Compound	Symmetry	Method	Average volume per atom [A^3/atom]	expt.
Zn3Ba2Si	P-6m2	HSE06 hybrid DFT	28.5	-
In3Zn4Ba2Ge	P-4m2	r2SCAN meta-GGA	24.7	-
CuScBaTe3	Cmcm	DFT (PBEsol)	28.0	-
SnRhTcTi	F-43m	r2SCAN meta-GGA	15.6	-
Ir6Y2B	Fm-3m	r2SCAN+SOC	15.3	-
β-As2Te3	R-3m	vdW-DF-cx	27.4	As2Te3 (C2/m): volume 28.47 Å³/atom (diffraction)
Hf2NiIr5	Pbam	r2SCAN meta-GGA	14.9	-
SrBa3Br4I4	I4mm	r2SCAN meta-GGA	38.1	-